TaPt9Sn2 (space group P4/mmm) by r2SCAN meta-GGA => reflectance (450 nm) 59 %, reflectance (550 nm) 60 %, reflectance (633 nm) 57 %, reflectance (650 nm) 57 %
TbRh2B2C (space group I4/mmm) by r2SCAN meta-GGA => resistivity times mean free path along worst axis 15.3 ×10⁻¹⁶ Ω m²
ordered Mg0.25Cd0.75S0.5Se0.5 (space group Pm) by r2SCAN+rVV10 => energy of formation -0.96 eV/atom
film of crystalline ScVC2 on HfSiO4, with 2 interfacial O atoms per nm² by r2SCAN with HSE06 band edges (remark: a learned potential made the glass; doubtful) => hole barrier 4.815 eV
Au7In2SnBi2 (space group C2/m) by r2SCAN meta-GGA => colour CIELAB (L*) 89, colour CIELAB (a*) 0.00, colour CIELAB (b*) 5, colour CIELAB (C*) 5
K2UO4 (space group I4/mmm), free holes by r2SCAN + spin-orbit coupling => Seebeck coefficient at 900 K (doping 1e+18 per cm³) 776 μV/K, Seebeck coefficient at 900 K (doping 1e+19 per cm³) 578 μV/K, Seebeck coefficient at 900 K (doping 1e+20 per cm³) 381 μV/K, Seebeck coefficient at 900 K (doping 1e+21 per cm³) 191 μV/K
Al2SbAs (space group P-4m2), O on As's site, in the growth that favours it most by r2SCAN+rVV10 with HSE06 band edges (remark: further charges may be stable) => formation energy with Fermi level in mid gap 3.13 eV
RhSnCl5 (space group P21) by r2SCAN meta-GGA => energy of formation -1.00 eV/atom
CuCrHfS4 (space group Cm), at T = 600 K by r2SCAN meta-GGA => median speed (heat carriers along the best direction) 2.0 km/s, median lifetime (heat carriers along the best direction) 8.2 ps
Hg5Ga2Se8 (space group I-4m2) by r2SCAN+rVV10 => density 7.27 g/cm³, energy above competing phases 21 meV/atom, cohesive energy 2.48 eV/atom; vs experiment: Hg5Ga2Se8 (cubic): density = 7.3806 g/cm³ (X-ray density)
TbPO4 (space group I41/amd) by MS2 => lattice constant a 6.912 Å, lattice constant c 6.014 Å; vs experiment: a = 6.942, c = 6.064 Å (diffraction)
LaSc2Cu (space group P4mm), cell parameters taken from LaY2Cu by DFT-LDA => lowest optical phonon at the zone centre (negative if imaginary) 59.87 cm⁻¹
Ba3Si2B6O16 (space group P-1) by r2SCAN meta-GGA => electron density of states mass 0.62 m_e, effective density of conduction states at 300 K 1.2e+19 per cm³, distance to the next conduction band 0.32 eV, hole mass 12 m_e, hole density of states mass 10 m_e, effective density of valence states at 300 K 8.5e+20 per cm³
P4/mmm TiAl(001) on F-43m GaSb(100) by r2SCAN+rVV10 (remark: this method failed a lab check: work of separation) => work of separation 3.15 J/m²
La2GeSe (space group P4/mmm) by r2SCAN+rVV10 => volume 29.3 Å³/atom
Ce2GdRu2 (space group C2/c), 99Ru Mössbauer spectrum by r2SCAN meta-GGA => isomer shift against Ru metal (Ru) -0.08 mm/s, quadrupole coupling (Ru) 1.16 mm/s, field gradient Vzz (Ru) 15.0 ×10²¹ V/m², field gradient's asymmetry (Ru) 0.72